{"compound": "RbNa8Ga3P6", "space_group": "Pnma", "method": "r2SCAN meta-GGA", "computed minimum direct band gap [eV]": 1.33}
{"compound": "C₁₄H₁₇N₅OS₂Zn", "space_group": "P1̄, triclinic", "method": "HSE06 hybrid DFT", "computed minimum direct band gap [eV]": 3.24, "computed Eg^SOC [eV]": 3.24}
{"compound": "GdRbP₄O₁₂", "space_group": "P2₁/c, monoclinic", "method": "HSE06 hybrid DFT", "computed minimum direct band gap [eV]": 7.51}
{"compound": "TiV2O6", "space_group": "Pmn21", "method": "r2SCAN+U", "computed minimum direct band gap [eV]": 0.83}
{"compound": "MnRbAtO₆", "space_group": "P312, trigonal", "method": "HSE06 hybrid DFT", "computed minimum direct band gap [eV]": 2.62, "computed Eg^SOC [eV]": 2.60}
{"compound": "VMgP₂O₆N", "space_group": "C2, monoclinic", "method": "r2SCAN+U", "computed minimum direct band gap [eV]": 1.58}
{"compound": "ordered Sc₀.₅Al₀.₅N", "space_group": "Pmc2₁, orthorhombic", "method": "HSE06 hybrid DFT", "computed minimum direct band gap [eV]": 4.27, "computed Eg^SOC [eV]": 4.23}
{"compound": "RhPtSrO₆", "space_group": "P312, trigonal", "method": "HSE06 hybrid DFT", "computed minimum direct band gap [eV]": 0.70}
{"compound": "YAsTe", "space_group": "Pnma", "method": "r2SCANh", "computed minimum direct band gap [eV]": 0.66, "computed Eg^SOC [eV]": 0.61, "density ρ [g/cm3]": 6.36, "signed distance to the hull of all other phases (positive above) [meV atom⁻¹]": -7}
{"compound": "CrSr₆N₅", "space_group": "P6₃/mcm, hexagonal", "method": "HSE06 hybrid DFT", "computed minimum direct band gap [eV]": 1.43}
{"compound": "C₅H₅BrN₂", "space_group": "P2₁/c, monoclinic", "method": "r2SCAN+rVV10", "computed minimum direct band gap [eV]": 3.34}
{"compound": "MnKRbSe₂S", "space_group": "C2/m, monoclinic", "method": "HSE06 hybrid DFT", "computed minimum direct band gap [eV]": 1.03}
{"compound": "AsSe₂", "space_group": "C2/m, monoclinic", "method": "HSE06 hybrid DFT", "computed minimum direct band gap [eV]": 1.15, "computed Eg^SOC [eV]": 1.07}
{"compound": "antiperovskite BiSr₃N", "method": "HSE06 hybrid DFT", "computed minimum direct band gap [eV]": 0.92, "computed Eg^SOC [eV]": 0.58, "experimental value": "optical gap 0.89 eV (at an unstated temperature, by diffuse reflectance, on a powder), band gap 0.89 eV (powder, diffuse reflectance)"}
{"compound": "HgPb₂S₂I₂", "space_group": "C2/m, monoclinic", "method": "HSE06 hybrid DFT", "computed minimum direct band gap [eV]": 2.95, "computed Eg^SOC [eV]": 2.42, "computed direct gap Eg,dir with spin-orbit coupling included [eV]": 2.51}
{"compound": "orthorhombic copper metagermanate", "space_group": "Pmma, orthorhombic", "method": "r2SCAN+U", "computed minimum direct band gap [eV]": 2.79, "experimental value": "CuGeO3 (dehydrated dioptase type, R-3): band gap 3.47 eV (powder, 300 K, UV-VIS reflectance)"}
{"compound": "Cs2TeI6", "space_group": "Fm-3m", "system": "on the r2SCAN+rVV10 structure", "method": "B3LYP", "computed minimum direct band gap [eV]": 2.52}
{"compound": "ZnErAsO", "space_group": "P4/nmm, tetragonal", "method": "HSE06 hybrid DFT", "remark": "4f levels left out", "computed minimum direct band gap [eV]": 1.75}
{"compound": "C15H22O", "space_group": "P21", "method": "HSE06 hybrid DFT", "computed minimum direct band gap [eV]": 4.66, "computed Eg^SOC [eV]": 4.66}
{"compound": "RbCuB₂F₈", "space_group": "R3̄, rhombohedral", "method": "HSE06 hybrid DFT", "computed minimum direct band gap [eV]": 4.35, "computed Eg^SOC [eV]": 4.29}
{"compound": "CoSr₂O₃Cl", "space_group": "P2₁/m, monoclinic", "method": "HSE06 hybrid DFT", "computed minimum direct band gap [eV]": 2.92}
{"compound": "Fr2MnVS4", "space_group": "C2/c", "method": "HSE06 hybrid DFT", "computed minimum direct band gap [eV]": 2.26, "computed Eg^SOC [eV]": 1.95}
{"compound": "PbLi₂GeSe₄", "space_group": "I4̄2m, tetragonal", "method": "HSE06 hybrid DFT", "computed minimum direct band gap [eV]": 2.50, "computed Eg^SOC [eV]": 1.51, "computed direct gap Eg,dir with spin-orbit coupling included [eV]": 1.60}
{"compound": "CrNa₂CsO₄", "space_group": "I4̄2m, tetragonal", "method": "r2SCAN+U", "computed minimum direct band gap [eV]": 0.79}
{"compound": "MnCdTl₂Cl₆", "space_group": "R3̄, rhombohedral", "method": "HSE06 hybrid DFT", "computed minimum direct band gap [eV]": 3.77, "computed Eg^SOC [eV]": 3.77}
{"compound": "GeSi₂H", "space_group": "P3̄m1, trigonal", "method": "HSE06 hybrid DFT", "computed minimum direct band gap [eV]": 1.33, "computed Eg^SOC [eV]": 1.13}
{"compound": "CuNaPO₄", "space_group": "P2₁/c, monoclinic", "method": "HSE06 hybrid DFT", "computed minimum direct band gap [eV]": 3.81}
{"compound": "InCl₃ (indium trichloride)", "space_group": "R3̄, rhombohedral", "method": "HSE06 hybrid DFT", "computed minimum direct band gap [eV]": 5.05, "computed Eg^SOC [eV]": 5.03}
{"compound": "ordered Ba₀.₅Sr₀.₅ZnOSe", "space_group": "P3m1, trigonal", "method": "r2SCAN meta-GGA", "computed minimum direct band gap [eV]": 2.59}
{"compound": "C₄H₁₁NO₆P₂", "space_group": "P1̄, triclinic", "method": "HSE06 hybrid DFT", "computed minimum direct band gap [eV]": 7.65, "computed Eg^SOC [eV]": 7.56}
{"compound": "SrSiAs₂", "space_group": "C2/c, monoclinic", "method": "HSE06 hybrid DFT", "computed minimum direct band gap [eV]": 1.48, "computed Eg^SOC [eV]": 1.42}
{"compound": "Cs₂PoOF₄", "space_group": "Cmcm, orthorhombic", "method": "r2SCAN meta-GGA", "computed minimum direct band gap [eV]": 5.31, "computed Eg^SOC [eV]": 4.67}